## tetragonal NbVMn2 [P4/mmm]
DFT (r2SCAN) results
mean atomic volume: 14.4 Å³/atom

## monoclinic IrPSe [P2_1/c]
DFT (r2SCAN) results
mean atomic volume: 17.1 Å³/atom

## cubic AlAg3 [Pm-3m]
PET-OMat-S (machine-learned potential) results
mean atomic volume: 17.1 Å³/atom

## monoclinic HfZrTaTeSe5 [Cm]
HSE06+D3(BJ) results
mean atomic volume: 23.2 Å³/atom

## 6H-Ba3GdRu2O9
DFT (r2SCAN) results
mean atomic volume: 14.8 Å³/atom
lab value: volume 14.73 Å³/atom (diffraction)

## cubic CaLaZnAl [F-43m]
DFT (r2SCAN) results
mean atomic volume: 26.4 Å³/atom

## tetragonal Pu3Zn22 [I4_1/amd]
DFT (r2SCAN) results
mean atomic volume: 16.0 Å³/atom
lab value: volume 16.59 Å³/atom (diffraction)

## IrPtNi2Ge2 [P4mm]
DFT (r2SCAN) results
mean atomic volume: 13.3 Å³/atom